ScPt6Sb [P4/mmm] was studied in r²SCAN, where its Im ε_inter at ħω = 0.5 eV equals 23, its Im ε_inter at ħω = 0.75 eV equals 32, its Im ε_inter at ħω = 1 eV equals 34, its Im ε_inter at ħω = 1.25 eV equals 33, its Im ε_inter at ħω = 1.5 eV equals 32 and its Im ε_inter at ħω = 2 eV equals 31.
B2 TiRu [Pm-3m] (-4.5% uniaxial strain along [111]) was studied in GGA-PBEsol, where its atomic volume equals 14 Å^3/atom. As measured, unstrained TiRu (Pm-3m) has a volume of 14.42 Å³/atom (diffraction).
SrMo2O7 [P-1] was studied in r²SCAN, where its computed smallest valence-to-conduction band separation at the same k-point equals 3.24 eV.
Within r2SCAN+rVV10, triclinic C14H14Cl2FeN3O3 [P-1, No. 2] is found to have a Fe-site Vzz of -4.03 ×10²¹ V/m² and an EFG asymmetry parameter η at the Fe site of 0.83.
Ti10NiSnSb4 [I422] was studied in r²SCAN, where its Ni-site Vzz equals 3.16 ×10²¹ V/m², its EFG asymmetry parameter η at the Ni site equals 0.00, its Ni quadrupolar coupling magnitude equals 12.4 MHz, its highest NQR transition frequency for Ni equals 6.20 MHz, its Sn-site Vzz equals 3.10 ×10²¹ V/m² and its EFG asymmetry parameter η at the Sn site equals 0.00.
Within r2SCAN + SOC, monoclinic NH4SnSO4F [P21/c, No. 14] is found to have a valence-band spin splitting of 0.00 meV, a valence-band spin-splitting coefficient α of 0.00 eV Å, a CB spin splitting of 0.00 meV and a conduction-band spin-splitting coefficient α of 0.00 eV Å.
hexagonal AlNbTi [P63/mmc, No. 194] was studied in r²SCAN, where its Im ε_inter at ħω = 0.5 eV equals 62, its Im ε_inter at ħω = 0.75 eV equals 50, its Im ε_inter at ħω = 1 eV equals 39, its Im ε_inter at ħω = 1.25 eV equals 33, its Im ε_inter at ħω = 1.5 eV equals 33 and its Im ε_inter at ħω = 2 eV equals 25.
Within r²SCAN, tetragonal Sn4Zn3AgLa2 [P-4m2, No. 115] is found to have an Im ε_inter at ħω = 0.5 eV of 46, an Im ε_inter at ħω = 0.75 eV of 38, an Im ε_inter at ħω = 1 eV of 39, an Im ε_inter at ħω = 1.25 eV of 35, an Im ε_inter at ħω = 1.5 eV of 33 and an Im ε_inter at ħω = 2 eV of 25.